At the r2SCAN+rVV10 level, TlPuTe2 (R-3m) shows a Pu-projected spin moment magnitude from a calculation with spin-orbit coupling of 4.79 μ_B and a total spin mag. moment incl. SO coupling of 4.86 μB per formula unit.

At the r2SCAN+rVV10 level, NpSCl (Pmmn) shows an electron DOS effective mass of 13 m_0, an effective density of states for electrons at room temperature of 1.2e+21 cm^-3, an energy difference from the first conduction band to the next with the same spin of 0.00 eV, a hole effective mass mp* of 4.4 m_0, a hole DOS mass mdh of 4.5 m_0 and a NV (300 K) of 2.4e+20 cm^-3.

When Mg0.5Zn0.5O (alloy, P63mc) is measured, the band gap is 4.5 eV (film). At the HSE06@PBE level, ordered Mg0.5Zn0.5O (C2/m) shows a calculated Eg (direct) of 4.327 eV.

At the r2SCAN+rVV10 level, Sr3Br5Cl (P2/m) shows a calculated smallest direct band-gap energy Eg,dir of 5.01 eV.

At the r2SCAN meta-GGA level, Ni2S (Cmc21) shows a mean imaginary dielectric constant ε₂ due to interband transitions at wavelengths of 800 to 2500 nm of 28.

At the r2SCAN meta-GGA level, the (110) facet of ordered Ta0.5Nb0.5O2 (I4_1) shows a surface formation energy of 1.13 J/m2.

At the DFT (PBEsol) level, InGa4P2As3 (R3m) (biaxially strained by -2.4% in the (0001) plane) shows a min. optical phonon freq. at Γ (imag. as negative) of 40.24 cm^-1.

According to DFT (PBEsol), Nb2CoNi5 (C222) has an atomic volume of 11.9 Å3/atom.

According to RPA@r2SCAN, LiGeP (R3m) has an E_form of -0.35 eV atom⁻¹.

According to HSE06 hybrid DFT, Ca4AlGa3O10 (Fmm2) has an atomic volume of 12.1 Å3/atom.

According to r2SCAN+rVV10, Na2Mg(H2P2O7)2·4H2O (P2_1/m) has an exfoliation energy without layer relaxation of 73.4 meV/Å², a bulk interlayer spacing of 7.00 Å and a minimum interlayer atom–atom distance of 1.53 Å.

At the r2SCAN + spin-orbit coupling level, negative charge carriers (e⁻) in SrNb2O3(PO4)2 (R-3m) shows a thermopower at room temperature for a doping level of 1e+18 cm⁻³ of -519 uV/K, a thermopower at room temperature for a doping level of 1e+19 cm⁻³ of -324 uV/K, a thermopower at room temperature for a doping level of 1e+20 cm⁻³ of -147 uV/K and a thermopower at room temperature for a doping level of 1e+21 cm⁻³ of -133 uV/K.

According to r2SCAN meta-GGA, ZrIr2Pt (P4/mmm) has an atomic volume of 15.7 Å3/atom.

According to r2SCAN+rVV10, the (11-20) surface of InGaSe2 (P63mc) has a surface formation energy of 0.75 J/m2.

According to r2SCAN meta-GGA, La2Ni12Cu5 (R-3m) has an atomic volume of 13.0 Å3/atom.

In experiments on MgCl2·12H2O (P21/c), the density is 1240 kg/m³ (monoclinic). According to r2SCAN+rVV10, MgCl2·12H2O (P2_1/c) has a distance to the convex hull of 5 meV/atom, an atomization energy per atom of 3.61 eV atom⁻¹ and a D_calc of 1.30 g/cm^3.

At the r2SCAN+U level, CaCr(PO4)2 (C2/m) shows a b-axis hole mass mh,b of 3.2 m_0, a hole effective mass along [001] of 4.3 m_0 and a mh* normal to the bc plane of 12 m_0.

According to r2SCAN meta-GGA, MgNi9Ge2 (P4/mmm) has an electric field gradient Vzz at Mg of 0.19 ×10²¹ V/m², a Mg-site field-gradient asymmetry parameter of 0.00, a magnitude of the Mg quadrupole coupling constant of 0.937 MHz, a frequency of the uppermost Mg NQR line of 0.281 MHz and an electric field gradient Vzz at Ge of -0.03 ×10²¹ V/m².

At the r2SCAN meta-GGA level, BaCa2IrO5 (Immm) shows an E_form of -2.44 eV atom⁻¹.

At the r2SCAN+rVV10 level, the (10-110) facet of hexagonal GST124 (outermost layer Te, subsurface Sb, from the bulk band edges) shows a surface electron affinity χ of 4.12 eV.

At the r2SCAN meta-GGA level, BaSnNb2O8 (C2/m) (remark: has imaginary modes; without LO-TO splitting) shows a maximum zone-center phonon frequency (no LO-TO splitting) of 905 cm^-1.

At the r2SCAN meta-GGA level, Y9AlSi3S21 (R3) shows a VB1–VB2 splitting of 0.00 eV.

At the HSE06 hybrid DFT level, a (101)-oriented slab of PtSi (platinum silicide) (approximately 8 Å thick) shows a vacuum work function of 4.70 eV.

At the r2SCAN meta-GGA level, Zr5TaZn4 (P4/mmm) shows a calculated energy gap including spin-orbit interaction of 0.00 eV.

According to r2SCAN+rVV10, RbBa4P3O (I4/mcm) has a bulk/shear modulus ratio of 1.73, a longitudinal sound velocity of 3.64 km s⁻¹, a transverse speed of sound of 2.08 km s⁻¹, a mean sound velocity vm of 2.31 km s⁻¹, a characteristic Debye temperature Θ of 222 K and a κ_min of 0.45 W m⁻¹ K⁻¹.

According to r2SCAN meta-GGA, Sc5Pt4Ge6 (Immm) has a distance between nearest germanium atoms of 2.44 Å, a minimum Pt–Ge interatomic distance of 2.46 Å and a minimum Sc–Ge interatomic distance of 2.74 Å.

According to r2SCAN+rVV10, cubic GaP(100)/tetragonal TlSe(110) has a work of separation of 0.47 J/m2, a shortest interatomic distance across the interface of 2.43 Å and an interfacial dipole energy of 0.81 eV.

At the MACE-MPA-0 (machine-learned potential) level, GaAlBSb3 (Imm2) shows a min. optical phonon freq. at Γ (imag. as negative) of 54.38 cm^-1.

According to r2SCAN meta-GGA, Hf4FeCoP2 (Pm) has a rigidity modulus of 94.4 GPa, an elastic modulus (E) of 238 GPa, a Poisson's coefficient ν of 0.26, a D_calc of 11.4 g/cm^3, a bulk modulus under hydrostatic loading of 164 GPa and a universal anisotropy index A^U of 0.36.

According to r2SCAN+rVV10 with HSE06 band edges, tetragonal La2O2Te(103) with a CsCl-type TmTl(110) overlayer (remark: this method failed a lab check: a barrier's change between two metals on one substrate; 4f levels left out) has an n-type barrier height of 1.01 eV and a p-type barrier height of 1.61 eV.

At the DFT (PBEsol) level, Fe4Pt3Pd2 (C2/m) shows a bulk modulus of 219 GPa.

According to r2SCAN meta-GGA, the dilute limit of O doping in TiNb3C4 (Cmmm) has a ΔH_sol(O on C site) of -3.40 eV, an enthalpy of solution of O substituting for C at the solubility limit of 0.53 eV and a misfit volume of substitutional oxygen on the carbon sublattice of 0.8 Å3.